{"compound": "Cr4Na3O12", "space_group": "R3", "method": "r²SCAN", "volume per atom [Å³/atom]": 15.2}
{"compound": "Zr2IBr3", "space_group": "Pm", "method": "r2SCAN+rVV10", "volume per atom [Å³/atom]": 27.6}
{"compound": "V4S9I4", "space_group": "P4/nmm", "method": "r2SCAN+rVV10", "volume per atom [Å³/atom]": 27.7}
{"compound": "Rh2BaC", "space_group": "P4/mmm", "method": "r²SCAN", "volume per atom [Å³/atom]": 20.3}
{"compound": "AlBaCsF6", "space_group": "F-43m", "method": "HSE06", "volume per atom [Å³/atom]": 16.8}
{"compound": "OsReTa2", "space_group": "Fm-3m", "method": "PBEsol", "volume per atom [Å³/atom]": 15.8}
{"compound": "Y3C3SCl", "space_group": "C2/m", "method": "r2SCAN+rVV10", "volume per atom [Å³/atom]": 17.9}
{"compound": "B2 ruthenium aluminide", "space_group": "Pm-3m", "method": "PBE", "volume per atom [Å³/atom]": 13.5, "observed": "volume 13.39 Å³/atom (diffraction)"}
{"compound": "V3O7", "space_group": "P1", "method": "r²SCAN", "volume per atom [Å³/atom]": 12.6}
{"compound": "Ga2Au2Sb", "space_group": "P63/mmc", "method": "r²SCAN", "volume per atom [Å³/atom]": 21.0}
{"compound": "AlGaSiO4", "space_group": "Pna21", "method": "r²SCAN", "volume per atom [Å³/atom]": 14.4}
{"compound": "IrLuS3", "space_group": "Pnma", "method": "r2SCAN+rVV10", "volume per atom [Å³/atom]": 17.6}